DFT results

Task: estimate the r2SCAN+U result for the (01-15) surface plane of barium nickel vanadate (BaNi2V2O8) in R-3 (top layer O, then 2 O).
Answer: occupied surface-state energy referenced to the valence band top 0.19 eV and direction-averaged surface stress (tensile positive) 1.1 N/m

Task: estimate the HSE06 with spin–orbit coupling result for n-type carriers in tetragonal perovskite strontium tin oxide.
Answer: thermopower at 600 K for a doping level of 1e+18 cm⁻³ -426 μV/K, thermopower at 600 K for a doping level of 1e+19 cm⁻³ -234 μV/K and thermopower at 600 K for a doping level of 1e+20 cm⁻³ -81 μV/K

Q: What does r²SCAN give for the Ca-La-Pt compound CaLa3Pt2 in Pmc21?
A: The density of electronic states at ε_F is 0.87 per eV per atom.

Task: estimate the HSE result for the silver copper oxide AgCuO2 in Pmmm.
Answer: theoretical bandgap energy 0.00 eV

Task: estimate the r2SCAN+rVV10 shifted to the HSE06 gap result for the potassium thallium indium iodide K2TlInI4 in P2/m.
Answer: refractive index extrapolated to infinite wavelength 2.05, high-frequency dielectric constant 4.20, optical constant n at 589 nm 2.15, optical birefringence (λ → ∞) 0.001, birefringence at a wavelength of 589 nm 0.002 and Abbe number 14

Q: What does r²SCAN give for a dilute Zn impurity in iron disilicide (FeSi2) in P4/mmm?
A: The enthalpy of solution of Zn is 0.16 eV, the Zn solution enthalpy at saturation is 0.16 eV and the Zn-induced volume change per dopant atom is 2.3 Å^3.

Q: What does r²SCAN give for the Ba-Pt-Au compound Ba2Pt2Au in Immm?
A: The ⟨ε_2^inter⟩ (800–2500 nm) is 18.

Q: What does HSE06 with spin–orbit coupling give for Cd2Sn2As3P in C2?
A: The S (undoped, τ ∝ 1/DOS, 300 K) is -835 μV/K, the S (undoped, τ ∝ 1/DOS, 600 K) is -405 μV/K and the S (undoped, τ ∝ 1/DOS, 900 K) is -257 μV/K.

Q: What does r²SCAN give for La2ON in P4/mmm (substrate: Ag(001))?
A: The in-plane strain for the best simple epitaxial match to the silver (001) substrate is 10.9 %, the ε_misfit on Ag(001) (best match with symmetry retained) is 10.9 %, the in-plane strain for the best simple symmetry-conserving match to the silver (001) substrate is 10.9 % and the minimum matching area on Ag(001) within 2% lattice mismatch is 67 Å².

Q: What does r2SCAN+rVV10 give for C8H8N2O4 in P-1?
A: The E(VB) − E(VB−1) is 0.07 eV.

Task: estimate the DFT-LDA result for the calcium magnesium germanide CaMgGe in F-43m.
Answer: hole eff. mass (directional harmonic avg.) 1.073 m₀

Task: estimate the r²SCAN result for a disordered solid solution of AgIn0.75Bi0.25Se2 in R-3m.
Answer: mixing energy per atom (ΔE_mix) -6.6 meV per atom, solid-solution interaction parameter W -0.141 eV per shared site, theoretical density 7.27 g/cm³ and relative volume of mixing ΔV_mix/V_Vegard -0.2 %

As measured, LiClO4 (Pnma) has a volume of 12.05 Å³/atom (diffraction).
Task: estimate the r²SCAN result for lithium perchlorate (LiClO4) in Pnma.
Answer: atomic volume 11.8 A^3/atom

Q: What does r2SCAN+rVV10 give for the Cu6Sn5(100)/LaSb5O12(10-14) interface (remark: this method failed a lab check: work of separation)?
A: The interface separation energy is 1.33 J/m2.

Task: estimate the r2SCAN+rVV10 result for the rubidium calcium lanthanum bromide RbCaLaBr6 in P-31c.
Answer: band center ε_4p − E_VBM of occupied Br states -0.84 eV

Task: estimate the DFT-LDA result for the Au-Co-Cu-Bi compound Au5CoCu4Bi2 in Cm (remark: not the ground state).
Answer: net spin moment 0.12 μB/atom